Simulation summary

ordered PbS₀.₅Se₀.₅ (I4₁/amd), at 2 GPa; SevenNet-l3i5 (machine-learned potential) (remark: without LO-TO splitting); top optical phonon 172 cm⁻¹
MnSnVF₆ (101̄0) (P3̄1c), terminated by half a layer of Sn₂F₄ over MnV; r²SCAN+U; calculated gap at face 2.00 eV
P-3m1 SnSe2(0001) on I41/amd TiO2(101); r²SCAN+rVV10; work of separation 0.268 J/m²; shortest distance across 2.96 Å; interface dipole -0.144 eV
platinum disulfide (P3̄m1), temperature: 600, bands: hse06, carriers: holes, doping: 19; AMSET without the carriers' screening of phonons (r²SCAN's bands fitted to HSE06's, with spin-orbit coupling); share of polar phonons in the pure crystal's scattering of holes at 600 K 49 %; rate at which polar phonons scatter holes in the pure crystal at 600 K 13.5 per ps; Seebeck coefficient with 10¹⁹ holes per cm³ at 600 K by AMSET 324 μV/K
orthorhombic europium manganite; RPBE; bulk modulus 147 GPa [experiment: bulk modulus 170 GPa (orthorhombic perovskite, 300 K, synchrotron powder XRD in diamond anvil cell)]
orthorhombic YCuS₂(100) on a hexagonal WS₂(0001) substrate; r²SCAN+rVV10; work of separation 0.21 J/m²; shortest distance across 3.12 Å; interface dipole 0.03 eV
cubic CoAl(110) on a hexagonal La(0001) substrate, fit 2; r²SCAN+rVV10; work of separation 3.02 J/m²; shortest distance across 2.56 Å; contact potential 1.61 eV
K2SrInAs2 (Pmc21); r²SCAN+rVV10; permittivity at 633 nm (ε1) 9.5; permittivity at 633 nm (ε2) 4.2
AgAuN2O6 (P2); PBEsol; mean electron mass 1.64 electron masses
Ba₂Ta₂TeO₁₀ (Pbca); r²SCAN; shear modulus 49.0 GPa; Young's modulus 123 GPa; Poisson ratio 0.26; density 6.78 g/cm³; hydrostatic bulk modulus 82.9 GPa; universal anisotropy index 0.54
Cu3Ti-type Cu₃Sn, dilute Pt impurity; r²SCAN (remark: it replaces Cu); heat of solution at saturation 0.49 eV; change of volume 3.9 Å³ per solute atom
Ba₃UAgS₆ (R3̄c), tantalum on the uranium site (Ta_U), 1 of 4 replaced; PBEsol+SOC (remark: doubtful: the moment doesn't fit the electron count, so bands are partly filled on this k-mesh); net spin moment of the cell 2.231 μB; largest spin moment on one atom 0.863 μB; largest orbital moment on one atom, in size 1.138 μB
W6Mo (I4/mmm), (001) surface, 11.0 Å film; PBEsol; surface energy 4.31 J/m²
Ti6CO2 (Pnnm), (001) surface, 13.3 Å film; r²SCAN; work function 3.15 eV
Ca₄CuGa (I422); r²SCAN; width of hyperbolic range 0.00 eV; mean interband ε2 from 800 to 2500 nm 32
Ni₂MnGa (I4/mmm); r²SCAN; bulk modulus 166 GPa [experiment: Ni2MnGa (L2_1, Fm-3m): bulk modulus 146 GPa]
LiYMo₃O₈ (P3m1); r²SCAN+U; calculated band gap 1.33 eV
C18H15CrNO3 (P-1), F on O's site, site 2i at 0.41 0.1 0.03; r²SCAN+rVV10 with HSE06 band edges; zero phonon line (electron capture at charge +1) 2.53 eV; relaxation energy (electron capture at charge +1) 1.00 eV; mean phonon energy (electron capture at charge +1) 81 meV; lower bound on the Huang Rhys factor (electron capture at charge +1) 12.3; classical barrier to nonradiative capture (electron capture at charge +1) 0.59 eV; emission peak if radiative (electron capture at charge +1) 1.53 eV
Pd2HfGa (P63/mmc); r²SCAN; energy of formation -0.76 eV per atom
P-6m2 NbN(10-10) on I4/mmm Ba3In2O6(001); r²SCAN+rVV10 with HSE06 band edges (remark: this method failed a lab check: a barrier's change between two metals on one substrate); electron barrier -0.351 eV; hole barrier 2.47 eV
Pd(111)–ZnTiO₃(101̄4) interface; r²SCAN+rVV10 with HSE06 band edges; electron barrier 1.90 eV
SrAuAl₆ (P4/mmm); r²SCAN; nearest neighbours (Al–Al) 2.61 Å; nearest neighbours (Au–Al) 2.62 Å; nearest neighbours (Sr–Al) 3.34 Å
Sc₂TeSe₂ (Immm), tellurium monovacancy (V_Te), optimal growth conditions for forming the defect; r²SCAN+rVV10 with HSE06 band edges (remark: further charges may be stable); formation energy with Fermi level at valence band top (charge +2) 0.26 eV; formation energy with Fermi level at valence band top (charge +1) 1.52 eV; formation energy with Fermi level at valence band top (charge 0) 2.85 eV
MgSc₈S₄ (I4/m); r²SCAN; calculated band gap 0.00 eV
Ca₃Cu₂In₉ (Immm); r²SCAN; mean Bader basin volume (Ca) 15.5 Å³; mean Bader basin volume (Cu) 18.9 Å³; mean Bader basin volume (In) 27.9 Å³
K₂LaNb₆Cl₁₈ (R3̄); r²SCAN; net moment 0.04 μB per atom
Zr2Fe3Ir (R-3m); r²SCAN + spin-orbit coupling; spin magnetisation 0.83 T
TlOsTaO₆ (Cm); r²SCAN; Curie Weiss temperature -192 K
Ti₂CoAl₃ (R3̄m), at 8 GPa; HSE06; calculated band gap 0.00 eV
In2Ga3As2Sb3 (R3m), -0.5% biaxial strain in the (10-10) plane; PBEsol; energy relative to the unstrained cell 0.363 meV/atom; mean in-plane stress, positive in tension -0.460 GPa
Rh₃CuAl₂ (P4/mmm), neutral rhodium monovacancy (V_Rh) (8-fold site), 24-atom host supercell, chemical potentials taken from the elemental phases; PBEsol; defect formation energy 1.55 eV
copper(I) phosphate (I4̄2m); HSE06; calculated least direct gap 1.66 eV; calculated band gap with spin-orbit coupling 1.26 eV; calculated least direct gap with spin-orbit coupling 1.58 eV